formula; space group; system; measured; theory; remark; result
Ho2Na2B2TeO10; P21/c, no. 14; -; -; r2SCAN; -; "n(Ho 5d) per atom summed over filled states 1.2; VBM-referenced center of mass of the occupied Ho 5d partial DOS -2.79 eV; n(B 2p) per atom summed over filled states 1.1; VBM-referenced center of mass of the occupied B 2p partial DOS -4.06 eV; n(Te 5s) per atom summed over filled states 0.7; VBM-referenced center of mass of the occupied Te 5s partial DOS -9.49 eV"
Ce2TlLiBr8; P2/m, no. 10; -; -; r2SCAN+U shifted to the HSE06 gap; -; "direct absorption edge (α = 1 μm⁻¹) 4.93 eV; theoretical absorption edge offset above Eg 1.11 eV; direct absorption edge (α = 10 μm⁻¹) 5.84 eV; α at 589 nm (direct transitions only) 0.00 per μm; ideal PCE at 0.5 μm absorber thickness (direct transitions only) 0.0 %"
NaNiP3O9; R3; -; -; r2SCAN+U; -; "valence-band effective DOS at 300 K 2e+21 cm^-3; spacing between the uppermost valence band and the next one of like spin 0.00 eV; energy separation between the spin-up and spin-down valence-band maxima 0.02 eV"
In0.208La1.792O3; Ia-3, no. 206; substitutionally disordered alloy; -; HSE06; -; theoretical VBM–CBM gap 4.5 eV
Zn2CaTeO6; R3, no. 146; -; -; HSE06; -; "ε_inf 3.60; optical index n 1.90; Δn 0.038; below-gap reflectance 0.096; electronic polarizability αe 13.1 Å³ per formula unit"
Y2CuGe6; Amm2; -; -; BEEF-vdW; doubtful: it includes the strain energy of another functional's geometry; formation energy -0.4 eV per atom
NiRbSbF6; P3, no. 143; -; -; PBEsol; -; "elastic constant C44 12.73 GPa; largest single-site spin moment (m_max) 1.652 μ_B; Poisson's ratio (Voigt–Reuss–Hill average) 0.291; longitudinal acoustic velocity (polycrystalline average) 3.084 km s⁻¹; transverse elastic wave velocity in the polycrystal 1.675 km s⁻¹; Debye temperature ΘD from the average sound velocity 214.8 K"
Ir7Mn4Ge6; Im-3m, no. 229; -; -; r2SCAN; -; "Bader partial charge averaged over Mn sites 1.06 e; Bader partial charge averaged over Ir sites -0.84 e; Bader partial charge averaged over Ge sites 0.27 e"
PuBiNa2S4; P2/m, no. 10; -; -; r2SCAN; -; "Bader partial charge averaged over Na sites 0.87 e; Bader partial charge averaged over Bi sites 1.38 e; Bader partial charge averaged over Pu sites 1.83 e; Bader partial charge averaged over S sites -1.23 e"
ICl3; P-1, no. 2; pressure: 4 GPa; ICl3 (P-1) at ambient pressure: volume 30.47 Å³/atom (diffraction); PBEsol+D3; -; mean atomic volume 23 Å^3/atom
Zr2LaNaO6; Imm2, no. 44; -; -; r2SCAN; -; "E above hull 42 meV/atom; cohesive energy 6.80 eV per atom; ρ 5.41 g/cc"
ZnTi6Sb; Pm-3, no. 200; (321) slab; -; r2SCAN; -; surface formation energy 1.7 J/m²